Computed values

Calculations on InGaS2Se (Cmc21) (uniaxially strained by -2.25% along [010], zero transverse strain) with DFT-LDA (remark: without LO-TO splitting) yield a top optical phonon of 387 cm-1. With SevenNet-l3i5 (machine-learned potential), we obtain for Sr6SSe3Te2 (C2/m) (remark: without LO-TO splitting) a top optical phonon of 159 cm-1. With r2SCAN meta-GGA, we obtain for K2O (P42/mnm) (remark: without LO-TO splitting) a top optical phonon of 277 cm-1. With SG4, we obtain for AgCuPdSn intermetallic (Pmmm) (remark: without LO-TO splitting) a top optical phonon of 189 cm-1. Calculations on Li3TbBi2 intermetallic (P-3m1) with r2SCAN meta-GGA (remark: without LO-TO splitting) yield a top optical phonon of 367 cm-1. Calculations on TiCuAg intermetallic (I4mm) with GGA-PBEsol (remark: without LO-TO splitting) yield a top optical phonon of 257 cm-1. Calculations on ZnNi2F6 (P42/mnm) with r2SCAN+U (remark: without LO-TO splitting) yield a top optical phonon of 530 cm-1. With HSE06 hybrid DFT, we obtain for the titanium zinc indium phosphide Ti4ZnInP2 (P-6m2) (remark: without LO-TO splitting) a top optical phonon of 434 cm-1. With r2SCAN+U, we obtain for the potassium nickel fluoride K2NiF6 (Fm-3m) (remark: without LO-TO splitting) a top optical phonon of 656 cm-1. In the lab, it shows a highest zone-centre phonon of 658 cm⁻¹ (nu3 Ni-F stretch). Calculations on BaSrAg4Ge2Si2 (Amm2) with SevenNet-l3i5 (machine-learned potential) (remark: without LO-TO splitting) yield a top optical phonon of 319 cm-1. Calculations on the thallium copper tantalum sulfide TlCu2TaS4 (Ama2) with r2SCAN meta-GGA (remark: has imaginary modes; without LO-TO splitting) yield a top optical phonon of 432 cm-1. Calculations on the lithium niobium oxide Li3NbO4 (I4/mmm) (biaxially strained by -0.75% in the (110) plane) with GGA-PBEsol (remark: without LO-TO splitting) yield a top optical phonon of 686 cm-1. With r2SCAN meta-GGA, we obtain for NdSbO4 (P21/c) (remark: without LO-TO splitting) a top optical phonon of 759 cm-1. With r2SCAN+D3(BJ), we obtain for Bi2S2Se (R-3m) (+1.6% uniaxial strain parallel to [1-100]) (remark: without LO-TO splitting) a top optical phonon of 257 cm-1. With r2SCAN+D3(BJ), we obtain for InS (R-3m) (+3% shear strain between [11-20] and [0001]) (remark: without LO-TO splitting) a top optical phonon of 296 cm-1. In the lab, unstrained InS (Pnnm) shows a highest zone-centre phonon of 317.6 cm⁻¹ (single crystal, 300 K, Raman scattering). With r2SCAN meta-GGA, we obtain for the molybdenum sulfide MoS2 (P42/mnm) (remark: without LO-TO splitting) a top optical phonon of 468 cm-1. Measurements on MoS2 (P63/mmc) find a highest zone-centre phonon of 470 cm⁻¹ (300 K, infrared reflectivity).